Computed values

| compound | space group | case | method | remark | result | measured |
|---|---|---|---|---|---|---|
| tetragonal strontium iron molybdenum oxide | I4/m | - | r²SCAN+U | - | average volume per atom 12.4 Å³ per atom | Sr2FeMoO6 (I4/mmm): volume = 12.28 Å³/atom (diffraction) |
| SrPdZnAl2 | I4mm | - | HSE | - | min. optical phonon freq. at Γ (imag. as negative) 96.47 1/cm | - |
| LaRhPtSb<sub>2</sub> | P4/nmm, no. 129 | 121Sb Mössbauer resonance | r²SCAN | - | average Mössbauer isomer shift (IS) referenced to InSb 0.92 mm/s | - |
| Ca<sub>3</sub>Si<sub>9</sub>B<sub>36</sub>C | R3m, no. 160 | 300 K | r²SCAN | - | median heat-carrier MFP 420 nm; median group velocity of heat-carrying phonons 7.0 km/s; median relaxation time of heat-carrying phonons 52 ps | - |
| Fe9Co2Ni | P4/mmm | - | EAM (force field) | - | average volume per atom 11.6 Å³ per atom | - |
| Ti<sub>2</sub>Mg | Cmcm, no. 63 | - | r²SCAN+SOC | - | average DOS within approximately ±0.2 eV of the Fermi level 1.033 states/eV per atom | - |
| La<sub>2</sub>Rh<sub>4</sub>Ge<sub>3</sub>Bi | P-4m2, no. 115 | - | r²SCAN | - | real part of the relative permittivity at 633 nm -2.4; imaginary relative permittivity (2nk) at 633 nm 14 | - |
| C<sub>6</sub>H<sub>10</sub>Cl<sub>4</sub>N<sub>2</sub>Pt | P2<sub>1</sub>/c, no. 14 | - | r²SCAN+rVV10 | - | conduction-band density-of-states effective mass 23 m₀; N<sub>c</sub> at 300 K 2.8e+21 cm^-3; CB1–CB2 separation 0.00 eV; m<sub>h</sub>* 4.1 m₀; m<sub>h</sub>* (DOS) 5.2 m₀; effective density of states in the valence band at 300 K 3e+20 cm^-3 | - |
| CaAl<sub>2</sub>SiO<sub>6</sub> | C2, no. 5 | - | r²SCAN | - | E<sub>hull</sub> 21 meV/atom; crystal binding energy relative to isolated atoms 6.39 eV atom⁻¹; D<sub>calc</sub> 3.44 g cm⁻³ | CaAl2SiO6 (kushiroite, C2/c): density = 3.4 g/cm³ |
| Pd<sub>2</sub>Se<sub>3</sub> | Cmcm, no. 63 | two-dimensional crystal, 3 layers thick | TASK | - | calculated E<sub>g</sub> 0.61 eV | - |
| MnFe2Ga3 | P4/mmm | (102) surface | r²SCAN | - | work function Φ 4.41 eV | - |
| Sb<sub>44</sub>Se<sub>56</sub> glass | - | - | r²SCAN+rVV10 | a learned potential made the glass | high-frequency dielectric constant 11.6; static dielectric constant ε<sub>0</sub> 29.6 | - |
| Ti<sub>4</sub>V<sub>2</sub>Mo | R-3m, no. 166 | - | r²SCAN | - | average volume per atom 16.0 Å³ per atom | - |
| Ba<sub>8</sub>In<sub>8</sub>O<sub>19</sub> | Cm, no. 8 | - | r²SCAN | - | b-axis hole effective mass 6.2 m₀; hole mass 22° off [10−1] 6.6 m₀; hole mass 21° off [101] 29 m₀ | - |
| CH<sub>3</sub>ON<sub>5</sub> | Cc, no. 9 | - | r²SCAN+rVV10 | - | net spin moment 0.00 μ_B/atom | - |
| Er<sub>4</sub>CuS<sub>3</sub> (2 0 1) | Cmmm, no. 65 | - | r²SCAN | - | surface energy 0.83 J/m^2 | - |
| Mg2Ag3Au2 | C2/m | - | r²SCAN | - | Mg–Au nearest-neighbor distance 2.79 angstrom; shortest Ag–Ag distance 2.80 angstrom; Mg–Ag nearest-neighbor distance 2.83 angstrom | - |
| Ba<sub>2</sub>ZnN<sub>2</sub> | I4/mmm, no. 139 | barium-on-zinc antisite defect | HSE | - | (+/0) CTL above the VBM 0.43 eV; (+/0) CTL below the CBM 0.85 eV | - |
| Pb<sub>8</sub>Ti<sub>8</sub>O<sub>23</sub> | Pm, no. 6 | - | r²SCAN+U | - | calculated energy gap including spin-orbit interaction 0.36 eV | - |
| BaPdAs<sub>2</sub> | Cmcm, no. 63 | - | r²SCAN + spin-orbit coupling | The undoped crystal's own electrons and holes change the coefficient by 10 μV/K or more up to 10²¹ per cm³ at 300 K, up to 10²¹ at 600 K and up to 10²¹ at 900 K, and the second set's often at heavier doping and lower temperature too. Those values, of which some even have their sign reversed, hang on the overlap, and on giving electrons and holes the same relaxation time. r2SCAN can close a real gap | Seebeck coefficient along c at zero doping and T = 600 K -13 μV/K; Seebeck coefficient along c at zero doping and T = 900 K -21 μV/K | - |
| AcSiBO<sub>5</sub> | P3<sub>1</sub>21, no. 152 | - | r²SCAN | - | ab-plane hole mass 12 m₀; hole effective mass along [001] 0.63 m₀ | - |
| BeZnSi<sub>2</sub>P<sub>4</sub> | C2, no. 5 | - | r²SCAN | - | net spin moment 0.00 μ_B/atom | - |
| Zr<sub>3</sub>Fe<sub>5</sub>P<sub>4</sub> | Pm, no. 6 | - | HSE | - | calculated E<sub>g</sub> 0.00 eV | - |
| Na<sub>2</sub>MnGeCl<sub>6</sub> | R3, no. 146 | - | r²SCAN+U | - | E<sub>hull</sub> 44 meV/atom; D<sub>calc</sub> 2.66 g cm⁻³ | - |